DFT results

With DFT-r2SCAN, we obtain for Tl3ScCl6 (P2_1/c) an energy of formation of -1.72 eV per atom.

With DFT-r2SCAN, we obtain for cristobalite-type BPO4 (I-4) a calculated least direct gap of 8.47 eV.

With r²SCAN's bands fitted to HSE06's (with spin-orbit coupling), we obtain for antiperovskite Sr3SbN (Pm-3m) (temperature: 300, bands: hse06, carriers: holes, doping: 19) a band gap of the bands used, in HSE06 with spin-orbit coupling of 0.86 eV.

With DFT-PBE, we obtain for the (110) surface of rutile WO2 (P42/mnm) (14.0 Å film) a density of states within about 0.2 eV of the Fermi level of 0.329 states/eV per atom.

Measurements on MnO (rhombohedrally distorted rocksalt, antiferromagnetic, Fm-3m) find an ordered moment of 4.55 μB (for Mn, 7.7 K, neutron powder diffraction). With r²SCAN+U, we obtain for NiAs-type manganese monoxide (P6_3/mmc) a largest atomic moment of 4.23 μB, a magnetisation of 0.00 T and a lead of parallel spins over the best other order of -129.5 meV per magnetic atom.

With DFT-r2SCAN, we obtain for LiMgNb3O9 (Cc) a volume of 11.6 Å³ per atom.

With DFT-r2SCAN, we obtain for BaLuCuSe3 (Cmcm) a volume of 25.3 Å³ per atom.

With a learned potential, we obtain for NaLi2GaP2 (I-42d) (pair: Li Na) a cost of the cheapest exchange of two atoms by a learned potential of 0.10 eV and a height of the lowest other order in a small cell by a learned potential of 4 meV per atom.

Calculations on Na4Ag2Se3 (Imm2) (temperature: 300) with PET-MAD, anharmonic (SCPH), static frequency at 300 K, on a structure that the potential relaxed and DFT didn't yield a static frequency of the lowest optical mode at Γ at 300 K by SCPH in a learned potential of 23 cm⁻¹.

With DFT-r2SCAN, we obtain for La4Cu3RhO12 (P-1) a net moment of 0.10 μB per atom.

In experiments on CdIn2S4 (Fd-3m), the smallest direct gap is 2.62 eV (300 K, absorption). With HSE06@PBE, we obtain for CdIn2S4 (Fd-3m) a calculated smallest direct gap of 2.351 eV.

With DFT-r2SCAN, we obtain for Mn2FeBe3 (C2/m) a volume of 9.8 Å³ per atom.